We ran r²SCAN+U on MnN₂O₆ (Pa-3) and found that its volume is 12.5 A^3/atom. When MnN2O6 (Pa-3) is measured, the volume is 11.85 Å³/atom (diffraction).

When Sb₆O₅F₈ (P1) is calculated with r²SCAN+rVV10 and r²SCAN, the largest longitudinal piezoelectric stress constant is 1.51 C/m2, the magnitude of dh is 32.1 pC/N and the highest electromechanical coupling constant K² (thickness mode) is 42.1 %.

We ran r²SCAN on RhNb₂Ti (P4mm) (remark: metallic, and in good metals electrons carry most of the heat) and found that its bulk-to-shear modulus ratio is 3.18, its speed of longitudinal sound waves is 5.57 km s⁻¹, its vt is 2.62 km s⁻¹, its average elastic wave velocity vm is 2.95 km s⁻¹, its Debye temperature TD is 346 K and its κph,min is 0.93 W/m-K.

We ran HSE06 on InNaGeS₄ (Cmcm) and found that its theoretical minimum direct band gap is 2.64 eV and its theoretical band-gap energy (incl. SOC) is 2.54 eV.

When Ru₂ZrSi (Fm-3m) is calculated with PBEsol on HSE06 bands + spin-orbit coupling, the electron mobility averaged over all directions at room temperature is 58.41 cm²/(V s), the electron mobility parallel to the applied stress at room temperature is 58.41 cm²/(V s) and the electron mobility μe at room temperature averaged over directions normal to the stress axis is 58.41 cm²/(V s).

We ran MS1 on a (010)-oriented surface of B₃PAsSb (Cm) (film thickness 8.5 Å) and found that its surface IP is 5.56 eV.

When Zr₂HfO (Pnna) is calculated with r²SCAN, the theoretical band-gap energy (incl. SOC) is 0.00 eV.

We ran r²SCAN on CaZnGa6 (P4/mmm) and found that its ε2 at 0.5 eV excluding the intraband (Drude) term is 110, its ε2 at 0.75 eV excluding the intraband (Drude) term is 52, its ε2 at 1 eV excluding the intraband (Drude) term is 41, its ε2 at 1.25 eV excluding the intraband (Drude) term is 33, its ε2 at 1.5 eV excluding the intraband (Drude) term is 23 and its ε2 at 2 eV excluding the intraband (Drude) term is 26.

When amorphous Ge₂₉Se₆₆S₅ (at.%) is calculated with r²SCAN (remark: a learned potential made the glass), the static dielectric constant ε0 is 8.082.

When an Y_{Sr} center in double perovskite TaAlSr₂O₆ (doped with 12.5% yttrium) is calculated with HSE06, the theoretical maximum gap around the Fermi energy is 5.293 eV and the theoretical HOMO-LUMO gap is 0.000 eV.

We ran r²SCAN + spin-orbit coupling on BaAgSb (P63/mmc) (remark: The undoped crystal's own electrons and holes change the coefficient by 10 μV/K or more up to 10¹⁸ per cm³ at 300 K, up to 10¹⁹ at 600 K and up to 10¹⁹ at 900 K, and the second set's often at heavier doping and lower temperature too. Those values hang on the gap, and on giving electrons and holes the same relaxation time. r2SCAN usually makes a gap too narrow. HSE06 gives these bands a gap of 0.33 eV) and found that its undoped electrical conductivity over relaxation time at room temperature is 0.15 ×10¹⁸ per Ω m s, its undoped electrical conductivity over relaxation time at 600 K is 1.2 ×10¹⁸ per Ω m s and its undoped electrical conductivity over relaxation time at 900 K is 3.1 ×10¹⁸ per Ω m s.

We ran r²SCAN with HSE06 band edges on a N_{O} center in spinel In₂ZnO₄ and found that its (+/0) charge transition level above the VBM is 1.31 eV, its (+/0) charge transition level below the CBM is 1.64 eV, its (0/-) charge transition level above the VBM is 2.06 eV and its (0/-) charge transition level below the CBM is 0.89 eV.

When amorphous SiO₂–SrO (95 mol% SiO₂, 5 mol% SrO) is calculated with HSE06 (remark: a learned potential made the glass), the theoretical band gap (tail states included) is 5.763 eV.

We ran r²SCAN+rVV10 on Sn₃S₂Cl₂ (C2/m) and found that its ⟨q_Bader⟩(Sn) is 1.13 e, its ⟨q_Bader⟩(S) is -0.99 e and its ⟨q_Bader⟩(Cl) is -0.70 e.

When Ni₂Ca₂Si (C2/c) is calculated with r²SCAN, the ε2 at 0.5 eV excluding the intraband (Drude) term is 40, the ε2 at 0.75 eV excluding the intraband (Drude) term is 30, the ε2 at 1 eV excluding the intraband (Drude) term is 22, the ε2 at 1.25 eV excluding the intraband (Drude) term is 20, the ε2 at 1.5 eV excluding the intraband (Drude) term is 22 and the ε2 at 2 eV excluding the intraband (Drude) term is 15.

When the (01-11) surface of Sr3ZnNb2O9 (P-3m1) (ending in Sr2O2 (out of Sr3O3) over ZnNb2O6, from the bulk band edges) is calculated with HSE06, the conduction band minimum below the vacuum level is 0.66 eV.

We ran r²SCAN + spin-orbit coupling on Mn₃VTa₂ (P6₃/mmc) and found that its Ta orbital magnetic moment (spin quantization axis along c) is -0.006 μB.

When BaGeV₂O₈ (C2/m) is calculated with r²SCAN, the ∂Eg/∂p is 32.0 meV/GPa, the theoretical slope of Eg versus the natural logarithm of volume is -1.60 eV and the incompressibility K is 49.9 GPa.

When Sn₂AgLa₂ (P4/mbm) is calculated with r²SCAN, the density of electronic states at εF is 0.60 per eV per atom.

When In₆Pd₄Ca (I-42m) is calculated with r²SCAN, the ⟨q_Bader⟩(Ca) is 1.42 e, the ⟨q_Bader⟩(Pd) is -0.86 e and the ⟨q_Bader⟩(In) is 0.34 e.

We ran r²SCAN with HSE06 band edges on a C_{Si} center in 2H-SiC (growth conditions giving the lowest defect formation energy) and found that its defect formation energy E^f for a mid-gap Fermi level is 3.27 eV.

When ZnSiN₂(010) covered by RuAl₂(101) is calculated with r²SCAN+rVV10 with HSE06 band edges, the valence band offset Ev(RuAl₂) − Ev(ZnSiN₂) is 2.91 eV and the conduction band offset Ec(RuAl₂) − Ec(ZnSiN₂) is -1.38 eV.

When the (001) surface of K3HSe2O8 (C2/c) (ending in half a plane of K over K and 2 O, from the bulk band edges) is calculated with HSE06, the surface IP is 6.91 eV.

We ran PBEsol on AlCuIr₂ (Fm-3m) and found that its minimum optical phonon frequency ω_min at the Γ point (imaginary modes negative) is 135.7 cm^-1.

When Bi₂GdO₄Br (P4/mmm) (for T = 300 K) is calculated with r²SCAN, the lattice thermal conductivity is 6.6 W/m-K, the lattice contribution to thermal conductivity in the isotopically pure limit is 6.6 W/m-K, the lattice thermal conductivity at a grain size of 100 nm is 4.7 W/m-K, the lattice component of thermal diffusivity is 3.3 mm²/s, the CV/V is 2.02 MJ/(m³ K) and the anharmonic linewidth/frequency (heat-capacity-weighted, %) is 2.8.

We ran SevenNet-0 (machine-learned potential) on Al₃GaInAs₅ (Imm2) and found that its E_f is -0.41 eV per atom.

When a Fᵢ center in amorphous O₄₅.₄₅Si₃₆.₃₆N₁₈.₁₈ (mean across sites, Fermi energy at the valence band edge, with molecular F₂ as the reference state) is calculated with HSE06 (remark: this method failed its lab check in oxides; a learned potential made the glass; HSE06 spreads holes too much in silica), the defect formation energy (q = -1) is -0.04 eV.

We ran HSE06 on Sr2VO4 (P21/c) and found that its max abs(m) in V atomic spheres is 0.69 μB.

We ran r²SCAN on ordered Sn₀.₃₇₅Ge₀.₂₅Si₀.₃₇₅ (P3m1) and found that its DOS within ~0.2 eV of EF is 0.147 states/eV per atom.

We ran r²SCAN on Sn₂Rh₄Ni₂B (I4/mmm) and found that its ε2 at 0.5 eV excluding the intraband (Drude) term is 31, its ε2 at 0.75 eV excluding the intraband (Drude) term is 65, its ε2 at 1 eV excluding the intraband (Drude) term is 69, its ε2 at 1.25 eV excluding the intraband (Drude) term is 57, its ε2 at 1.5 eV excluding the intraband (Drude) term is 38 and its ε2 at 2 eV excluding the intraband (Drude) term is 24.

We ran r²SCAN on SrSO₄ (P6₄22) and found that its phonon free energy Fph(50 K) is 87 meV/atom, its phonon free energy Fph(100 K) is 85 meV/atom, its phonon free energy Fph(200 K) is 74 meV/atom, its phonon free energy Fph(298 K) is 57 meV/atom, its phonon free energy Fph(600 K) is -29 meV/atom and its phonon free energy Fph(1000 K) is -195 meV/atom.

When Br on N's site in amorphous Si2N2O (mean over sites) is calculated with HSE06 (remark: this method missed its lab check in oxides; a learned potential made the glass; only 1 of 6 sites gave a value), the E_vert(+2→+1) referenced to the valence band maximum is 4.18 eV, the Ec − E_vert(+2→+1) is 0.44 eV, the E_vert(+1→+2) referenced to the valence band maximum is -0.93 eV, the Ec − E_vert(+1→+2) is 5.55 eV, the E_vert(+1→0) referenced to the valence band maximum is 2.74 eV and the Ec − E_vert(+1→0) is 1.88 eV.